{"formula": "InLiPbSe3", "sg": "Cmcm, #63", "xc": "r2SCAN+rVV10", "ρ [g/cc]": 6.75, "signed distance to the hull of all other phases (positive above) [meV/atom]": 90, "cohesive energy [eV/atom]": 3.40}
{"formula": "Al2GaP2Sb", "sg": "I-4m2, #119", "case": "using the GaAl2P2As cell parameters", "xc": "PBEsol+D3(BJ)", "me* [m_0]": 0.30}
{"formula": "MoSi2-type AlAu2", "case": "(001) surface plane, 13.1 Å slab", "xc": "PET-OMAD-S (machine-learned potential)", "surface energy σ [J/m²]": 1.44}
{"formula": "H2Na2Pd", "sg": "I4/mmm, #139", "xc": "PBEsol with the coupling to phonons", "γ [mJ/(mol K²)]": 1.09}
{"formula": "O6SU", "sg": "P21/c, #14", "case": "(001) surface plane", "xc": "r2SCAN+rVV10", "depth of the valence band maximum below the vacuum level in semilocal DFT [eV]": 8.55, "surface electron affinity (semilocal DFT) [eV]": 6.01}
{"formula": "cubic AsB", "sg": "F-43m, #216", "case": "at p = 2.5 GPa", "experimental value": "AsB (F-43m) at ambient pressure: band gap 1.8 eV (approximate value)", "xc": "PBE+D3", "computed electronic band gap [eV]": 1.23}
{"formula": "Ga4Nb5", "sg": "P63/mcm, #193", "experimental value": "volume 16.60 Å³/atom (diffraction)", "xc": "r2SCAN", "volume [Å³/atom]": 16.6}
{"formula": "SiTeZr", "sg": "P4/nmm, #129", "xc": "PBEsol with the coupling to phonons", "γ [mJ/(mol K²)]": 0.71}
{"formula": "Be2PdS3", "sg": "P-4m2, #115", "xc": "r2SCAN's bands fitted to HSE06's (with spin-orbit coupling)", "E_CBM − E_VBM of the bands used (HSE06+SOC) [eV]": 2.03}
{"formula": "herzenbergite (SSn)", "case": "two-dimensional (2D) nanosheet, N = 2 layers", "xc": "vdW-DF-cx", "cleaving energy [J/m²]": 0.61}
{"formula": "AsCu2SiSr", "sg": "I4mm, #107", "xc": "r2SCAN", "bulk resistivity at room temperature [μΩ-cm]": 17.8}
{"formula": "Al2AsInP2", "sg": "I-4m2, #119", "xc": "PBEsol", "lowest zone-center optical phonon frequency (negative if imaginary) [cm^-1]": 78.48, "lattice thermal conductivity at 300 K, averaged over x, y and z [W m-1 K-1]": 25.06, "300 K lattice thermal conductivity (LTC) transverse to the c axis [W m-1 K-1]": 29.14, "isotropic average of the lattice thermal conductivity tensor at 300 K in the absence of isotopic disorder [W m-1 K-1]": 25.12}
{"formula": "LiMgSn4", "sg": "P4/mmm, #123", "xc": "PBE", "net spin moment [μB/atom]": 0.00}
{"formula": "Co2RhW", "sg": "P4/mmm, #123", "xc": "MACE-MPA-0 (machine-learned potential)", "lowest zone-center optical phonon frequency (negative if imaginary) [cm^-1]": 115.1}
{"formula": "Os2P3Pa3Rh", "sg": "P-6m2, #187", "xc": "r2SCAN", "ρ [g/cc]": 12.84, "signed distance to the hull of all other phases (positive above) [meV/atom]": 12, "cohesive energy [eV/atom]": 6.73, "N(EF) [per eV per atom]": 0.53}
{"formula": "LaBiIrO6", "sg": "Pc", "xc": "r2SCAN", "volume [Å³/atom]": 14.5}
{"formula": "NbSe2", "sg": "P63/mmc", "xc": "r2SCAN", "remark": "the magnetic order is undecided", "largest site-resolved magnetic moment [μ_B]": 0.53, "volume magnetization μ0M [T]": 0.06, "magnitude of the spin polarisation of the Fermi-level density of states [%]": 48, "E(lowest non-FM order) − E(FM) [meV per magnetic atom]": 1}
{"formula": "CoF6KRb2", "sg": "Fm-3m, #225", "xc": "r2SCAN", "volume [Å³/atom]": 16.3}
{"formula": "CaHgSi", "sg": "P63/mmc, #194", "xc": "r2SCAN+rVV10", "volume [Å³/atom]": 23.0}
{"formula": "AlGaO3", "sg": "R3m, #160", "case": "+1% (0001) biaxial strain", "xc": "rev-vdW-DF2", "remark": "doubtful", "unit-cell parameter c [angstrom]": 18.83, "out-of-plane strain ε⊥ for the (0001) orientation [%]": -3.534}
{"formula": "Ba4Cd3Mg", "sg": "Im-3m, #229", "xc": "PBEsol with the coupling to phonons", "γ [mJ/(mol K²)]": 18.66}
{"formula": "In2Rh3Y", "sg": "P-3m1, #164", "xc": "r2SCAN", "volume [Å³/atom]": 17.5}
{"formula": "TiWB4", "sg": "P6/mmm", "xc": "r2SCAN", "ρ [g/cc]": 8.88, "signed distance to the hull of all other phases (positive above) [meV/atom]": 122, "cohesive energy [eV/atom]": 6.86, "N(EF) [per eV per atom]": 0.33}
{"formula": "cubic perovskite BaO3Sn", "experimental value": "volume 13.87 Å³/atom (diffraction)", "xc": "r2SCAN", "volume [Å³/atom]": 14.1}